DFT results

Cr<sub>3</sub>TiTe<sub>6</sub> in P-31m
functional: SCAN
volume: 25.6 Å³/atom

Ge<sub>2</sub>ON<sub>2</sub> in Cc
functional: r2SCAN
volume: 13.3 Å³/atom
experiment: Ge2ON2 (Cmc21): volume = 13.68 Å³/atom (diffraction)

Ca<sub>4</sub>YAu<sub>5</sub> in P4/mmm
functional: r2SCAN
volume: 23.4 Å³/atom

BaAg<sub>2</sub>Sn<sub>2</sub> in I4/mmm
functional: HISS
volume: 27.1 Å³/atom
experiment: volume = 26.26 Å³/atom (diffraction)

sodium titanium disulfide in P-3m1
functional: PBEsol
volume: 17.6 Å³/atom
experiment: NaTiS2 (R-3m): volume = 17.87 Å³/atom (diffraction)

chalcopyrite silver gallium telluride
functional: r2SCAN
volume: 30.7 Å³/atom
experiment: volume = 29.51 Å³/atom (diffraction)

AgAl<sub>2</sub>AsSe<sub>2</sub> in I-4m2
functional: PBEsol
volume: 23.8 Å³/atom

ScMnSn2 in Pbam
functional: r2SCAN
volume: 21.0 Å³/atom